Experimental results

- Ce2PtIn8 (tetragonal Ho2CoGa8 type, P4/mmm, Z = 1, single crystal, single-crystal X-ray diffraction): conventional cell volume (experimental) 267.2 Å³, or 24.29 Å³ per atom
- RbAu (CsCl type, Pm-3m, 2 atoms per cell): conventional cell volume (experimental) 68.57 Å³, or 34.28 Å³ per atom
- ZrVSi (PbFCl type, P4/nmm, Z = 2): conventional cell volume (experimental) 98.47 Å³, or 16.41 Å³ per atom
- Se (P3121, 3 atoms per cell, diffraction): conventional cell volume (experimental) 78.3 Å³, or 26.10 Å³ per atom
- Al2CdTe4 (I-4, 14 atoms per cell, powder): conventional cell volume (experimental) 441.2 Å³, or 31.51 Å³ per atom
- SnH8N2Cl6 (Fm-3m, Z = 4, diffraction): conventional cell volume (experimental) 1019 Å³, or 14.99 Å³ per atom
- NbCr2 (MgCu2 type, Fd-3m, Z = 8): conventional cell volume (experimental) 335.7 Å³, or 13.99 Å³ per atom
- Ge (Fd-3m, 8 atoms per cell, 298 K, diffraction): conventional cell volume (experimental) 181.1 Å³, or 22.63 Å³ per atom
- Na3Al(SO4)3 (R-3, hexagonal axes, 114 atoms per cell): conventional cell volume (experimental) 1384 Å³, or 12.14 Å³ per atom
- Pr(OH)3 (Y(OH)3 type, P63/m, Z = 2): conventional cell volume (experimental) 137.1 Å³, or 9.79 Å³ per atom
- MgAgP3O9 (Pcca, Z = 8, diffraction): conventional cell volume (experimental) 1486 Å³, or 13.27 Å³ per atom
- HgBr (I4/mmm, 8 atoms per cell, diffraction): conventional cell volume (experimental) 241.5 Å³, or 30.18 Å³ per atom
- Ca2B3H13O13 (P-1, Z = 2, diffraction): conventional cell volume (experimental) 502.9 Å³, or 8.11 Å³ per atom
- Zr3SO9 (P-3, 26 atoms per cell, diffraction): conventional cell volume (experimental) 353.4 Å³, or 13.59 Å³ per atom
- LiF (Fm-3m, 8 atoms per cell, diffraction): conventional cell volume (experimental) 65.35 Å³, or 8.17 Å³ per atom
- Ca2FeCuSO3 (P4/nmm, 16 atoms per cell, powder XRD): conventional cell volume (experimental) 218.9 Å³, or 13.68 Å³ per atom
- Pr2Zr2O7 (pyrochlore, Fd-3m, 88 atoms per cell): conventional cell volume (experimental) 1225 Å³, or 13.92 Å³ per atom
- Ce3Si8Ni2 (Cmmm, Z = 2, diffraction): conventional cell volume (experimental) 443.1 Å³, or 17.04 Å³ per atom
- PdHf2 (C11b, I4/mmm, 6 atoms per cell): conventional cell volume (experimental) 116.9 Å³, or 19.48 Å³ per atom